First-principles data

At the r2SCAN meta-GGA level, calcium molybdenum oxide [I4₁/amd] shows an α_e of 3.35, an e⁻ polaron binding energy of 195 meV, an electron effective mass including polaronic renormalisation of 2.6 m0, a Fröhlich coupling constant α for holes of 8.62 and an averaged LO-phonon energy E_LO of 55 meV. According to HSE06 hybrid DFT, RuIn₇Mg₈F₄₀ [C2] has a calculated band gap of 2.81 eV. According to r2SCAN meta-GGA, Mn4Co3Rh [I4/mmm] has a bulk elastic modulus of 195 GPa. At the r2SCAN+rVV10 level, PdY₃Te₂ [C2/m] shows a n(Y 4d) per atom summed over filled states of 2.0, an yttrium 4d band centre (filled states only, Fermi level at zero) of -2.67 eV, a n(Pd 4d) per atom summed over filled states of 9.2, a palladium 4d band centre (filled states only, Fermi level at zero) of -3.65 eV, a n(Te 5s) per atom summed over filled states of 1.6 and a tellurium 5s band centre (filled states only, Fermi level at zero) of -12.30 eV. According to r2SCAN meta-GGA, alpha-PbO2-type germanium(IV) oxide [Pbcn] has a G of 149 GPa and a Young's modulus of elasticity of 375 GPa. Experiment gives GeO2 (amorphous, glass) a Young's modulus of 43.3 GPa. Experiment gives GeO2 (amorphous, vitreous) a shear modulus of 18.9 GPa (77 K). At the HSE06 hybrid DFT level, TiLiCsO₃ [Cmcm] shows a calculated lowest direct bandgap of 5.18 eV and a calculated fundamental gap including spin–orbit effects of 5.06 eV. At the r2SCAN meta-GGA level, IrNi₂ [C2/m] shows a net magnetic moment μ of 0.71 μ_B/atom. According to r2SCAN+rVV10 with HSE06 band edges, an AlP(110) (F-43m)/Ga₂O₃(01-12) (R-3c) stack has a valence band offset E_v(AlP) − E_v(Ga₂O₃) of 2.88 eV and a conduction band offset E_c(AlP) − E_c(Ga₂O₃) of 0.509 eV. According to r2SCAN and r2SCAN+rVV10, Pd3P2S8 [P-3m1] has a highest polar longitudinal optical phonon frequency of 749 1/cm. According to r2SCAN meta-GGA, dolomite-type MgSnB₂O₆ has a slope of E_g versus pressure of 55.3 meV/GPa, a calculated slope of E_g versus the natural logarithm of volume of -8.18 eV, a calculated slope of the minimum direct gap vs. ln(V/V_0) of -7.53 eV and a bulk modulus −V(∂P/∂V) of 148 GPa. At the r2SCAN meta-GGA level, half-Heusler titanium cobalt antimonide shows a vibrational contribution to the free energy at 50 K of 39 meV/atom, a vibrational contribution to the free energy at 100 K of 37 meV/atom, a vibrational contribution to the free energy at 200 K of 23 meV/atom, a vibrational contribution to the free energy at 298 K of 0.0 meV/atom, a vibrational contribution to the free energy at 600 K of -114 meV/atom and a vibrational contribution to the free energy at 1000 K of -325 meV/atom. At the r2SCAN + spin-orbit coupling level, electrons in the conduction band of zinc fluorozirconate [Fm-3m] (remark: The electrons are so heavy that they may hop rather than move in bands, which the calculation assumes) shows a peak relaxation-time-normalized power factor at room temperature of 6.1 ×10¹⁰ W/(m K² s), a peak relaxation-time-normalized power factor at 600 K of 4.7 ×10¹⁰ W/(m K² s) and a peak relaxation-time-normalized power factor at 900 K of 3.8 ×10¹⁰ W/(m K² s). According to r2SCAN meta-GGA, Ga₂PtPdLa [P4/nmm] has a mass per unit volume of 9.84 g/cm³. According to r2SCAN meta-GGA, Ru₅Mn [P-62m] (remark: metallic, and in good metals electrons carry most of the heat) has a Pugh's ductility index (B/G) of 1.65, a longitudinal wave velocity of 6.54 km/s, a transverse wave speed c_T of 3.79 km/s, a Debye sound velocity v_D of 4.20 km/s, a Debye temperature of 527 K and a theoretical minimum κ_L of 1.4 W m-1 K-1. According to r2SCAN+U, RhCoTeO₆ [P-31c] has a net magnetic moment μ of 0.44 μ_B/atom. According to r2SCAN+U, MoBi₃O₇ [C2] (remark: has imaginary modes) has a wavenumber of the most imaginary phonon mode of -78 1/cm, a maximum phonon frequency of 797 1/cm and a highest zone-center longitudinal optical phonon frequency of 796 1/cm. According to r2SCAN meta-GGA, Ca3Pd4Si4 [I-43m] has an ε_2 at 3 eV excluding the intraband (Drude) term of 9.3 and an ε_2 at 5 eV excluding the intraband (Drude) term of 6.0. According to HSE06 hybrid DFT, Sn₂Cd₂AsSb₃ [C2] (+1.5% uniaxial strain along [100]) (remark: doubtful: the k-points may have missed a band edge, or a crossing of bands) has a calculated E_g^dir of 0.157 eV. At the r2SCAN+U level, Tb2NiMnO6 [P21/c] (remark: without LO-TO splitting) shows a highest phonon wavenumber at q = 0 (without LO–TO splitting) of 649 1/cm. When it is measured, the highest zone-centre phonon is 645 cm⁻¹ (polycrystal, Raman scattering). At the r2SCAN+rVV10 level, SrPdTeO6 [P312] shows a phonon thermal conductivity κ_ph in the direction where it is highest, from the Boltzmann equation with r2SCAN at room temperature of 12.34 W m-1 K-1. At the r2SCAN meta-GGA level, Sr3NiAu [C2/m] shows a density of states within about 0.2 eV of the Fermi energy of 0.871 states/eV per atom. At the r2SCAN+rVV10 level, GaO₂H(100) (Pnma) covered by TaN(10-10) (P-6m2) (remark: this method failed a lab check: work of separation) shows a work of separation W_sep of 1.17 J/m². At the r2SCAN+rVV10 level, WMg₂Se₅ [Pca2₁] shows a net magnetic moment μ of 0.00 μ_B/atom. At the r2SCAN+rVV10 level, AlO₄N [P2/c] shows a V/N of 10.5 Å³/atom. According to r2SCAN meta-GGA, Cu₂Pd₂Lu₅ [I4/mmm] has a V/N of 20.9 Å³/atom. At the r2SCAN shifted to the HSE06 gap level, Nd₅LiS₈ [I-4] (remark: 4f levels left out) shows a calculated onset–gap separation (E_onset − E_gap) of 0.29 eV, a direct absorption edge (α = 10 μm⁻¹) of 3.41 eV, a direct absorption coefficient at 589 nm of 0.00 per μm and a maximum theoretical PV efficiency for a 0.5-micrometer-thick absorber (direct absorption only) of 5.6 %. According to rev-vdW-DF2, SnSi₄C [P3m1] (-2% biaxial strain in the (0001) plane) has a V/N of 17.6 Å³/atom. At the r2SCAN meta-GGA level, Pd₂Co₃La₈ [C2/m] shows a resistivity × MFP, worst axis of 36.9 ×10⁻¹⁶ Ω m². At the r2SCAN+rVV10 level, Cs2CaSnBr6 [P21/c] shows a calculated band gap of 1.74 eV. At the r2SCAN meta-GGA level, kyawthuite (bismuth antimonate) shows an electron Fröhlich coupling constant α of 2.37, a large electron polaron binding energy of 144.2 meV, a mean longitudinal optical phonon energy ħω_LO of 58 meV, an optical dielectric constant entering the Fröhlich polaron model of 4.95 and an ε_static (polaron model input) of 19.8. At the r2SCAN meta-GGA level, Ga₃Pd₄NiSr₂ [P-4m2] shows an ε_2 at 0.5 eV excluding the intraband (Drude) term of 86, an ε_2 at 0.75 eV excluding the intraband (Drude) term of 46, an ε_2 at 1 eV excluding the intraband (Drude) term of 32, an ε_2 at 1.25 eV excluding the intraband (Drude) term of 25, an ε_2 at 1.5 eV excluding the intraband (Drude) term of 21 and an ε_2 at 2 eV excluding the intraband (Drude) term of 13. At the HSE06 hybrid DFT level, Ag2Li2RhO4 [C2/m] shows a highest spin magnetic moment among all atomic sites of 0.634 Bohr magnetons.